First-principles data

1. Cu2MgSiSe3S (space group Cm): r2SCAN meta-GGA r2SCAN band gap without spin-orbit coupling 1.46 eV
2. SnSeS (space group P63mc): r2SCAN meta-GGA r2SCAN band gap without spin-orbit coupling 1.05 eV [experimental value: SnSeS (alloy, P-3m1): band gap = 1.59 eV (nanostructure, diffuse reflectance)]
3. KTlSnSe2 (space group C2/m): r2SCAN meta-GGA r2SCAN band gap without spin-orbit coupling 1.11 eV
4. TlInS2-III: r2SCAN meta-GGA r2SCAN band gap without spin-orbit coupling 0.67 eV [experimental value: TlInS2 (layered, C2/c): band gap = 2.28 eV (fundamental absorption edge)]